At the HSE06 hybrid DFT level, K3SI [Pm-3m] shows a theoretical E_gap of 2.68 eV.
At the r2SCAN meta-GGA level, BaCaGe [Pnma] shows a theoretical E_gap of 0.46 eV.
At the DFT-LDA level, LiRuAl2 [Fm-3m] (same cell size and shape as LiRuGa2) shows a theoretical E_gap of 0.00 eV.
According to SCAN, BaHgO2 [R-3m] (biaxial ε∥ = -1%, (0001) plane) has a theoretical E_gap of 2.88 eV.
According to DFT-LDA, Ni3GeSi [Cmcm] has a theoretical E_gap of 0.00 eV.
According to HSE06 hybrid DFT, CsGaO2 [Cmce] has a theoretical E_gap of 4.76 eV.
At the TASK level, K2NaYF6 [P2_1/c] shows a theoretical E_gap of 10.61 eV.
According to r2SCAN+D4, AgICl2 [C2/m] has a theoretical E_gap of 0.93 eV.
According to r2SCAN meta-GGA, CaMnCoSi2 [P4/nmm] has a theoretical E_gap of 0.00 eV.
At the HSE06 hybrid DFT level, LiAlSeBr2 [Cc] shows a theoretical E_gap of 4.60 eV.
According to HSEsol, Ca2AsBr [R-3m] has a theoretical E_gap of 2.10 eV.
At the r2SCAN meta-GGA level, ZrCu2Si2 [I4/mmm] shows a theoretical E_gap of 0.00 eV.
At the HSE06 hybrid DFT level, AgAl3S5 [P1] shows a theoretical E_gap of 3.76 eV.
According to HSE06@PBE, ordered Ga0.5Al0.5N [P4/mmm] has a theoretical E_gap of 2.36 eV.
At the DFT (PBE) level, AlGaO3 [R3c] shows a theoretical E_gap of 4.16 eV. When AlGaO3 (alloy, R-3c) is measured, the band gap is 6.45 eV (film, XPS energy-loss onset).
According to HSE06 hybrid DFT, Ag2TeBr4 [P-1] has a theoretical E_gap of 1.47 eV.